DFT results

CuPtO₂ (Pmna) by r²SCAN+rVV10 => average volume per atom 11.7 Å^3/atom
Si₇C (P4̄m2) by r²SCAN => average volume per atom 17.4 Å^3/atom
orthorhombic MnAl₆, -1.6% uniaxial strain along [010] by GGA-PBEsol => average volume per atom 14.9 Å^3/atom
Mg3(OH)2F4 (Pnnm) by r²SCAN => average volume per atom 9.5 Å^3/atom
spinel CdIn₂Se₄ (Fd3̄m) by r²SCAN+rVV10 => average volume per atom 26.4 Å^3/atom
Sc₂Pd₄GeSi (Amm2) by r²SCAN => average volume per atom 16.2 Å^3/atom
Ba₂Ca₃Ag₄ (P2₁/c) by r²SCAN => average volume per atom 31.8 Å^3/atom
Zr2SnS6 (P-3m1), -3.6% biaxial strain in the (0001) plane by HSE06+D3 => average volume per atom 22.0 Å^3/atom
TmPt3 (Pm-3m) by GGA-PBE => average volume per atom 17.1 Å^3/atom; vs experimental value: volume = 16.48 Å³/atom (diffraction)
SrBi₃CuS₆ (Pmc2₁) by r²SCAN => average volume per atom 24.0 Å^3/atom
La₄GeAsI₂ (P2/m) by r²SCAN+rVV10 => average volume per atom 32.6 Å^3/atom
RbBeScTe3 (Cmcm) by r²SCAN+rVV10 => average volume per atom 30.6 Å^3/atom
La₆Be₃Sc₄Si₃O₂₄ (I4̄3d) by HSE => average volume per atom 12.2 Å^3/atom
Ge₂Al₃GaO₈ (P1) by r²SCAN => average volume per atom 14.0 Å^3/atom
CdAu₅Ag₂ (Immm) by r²SCAN => average volume per atom 17.7 Å^3/atom
Bi₂FePdO₆ (Pc) by r²SCAN+U+rVV10 => average volume per atom 12.8 Å^3/atom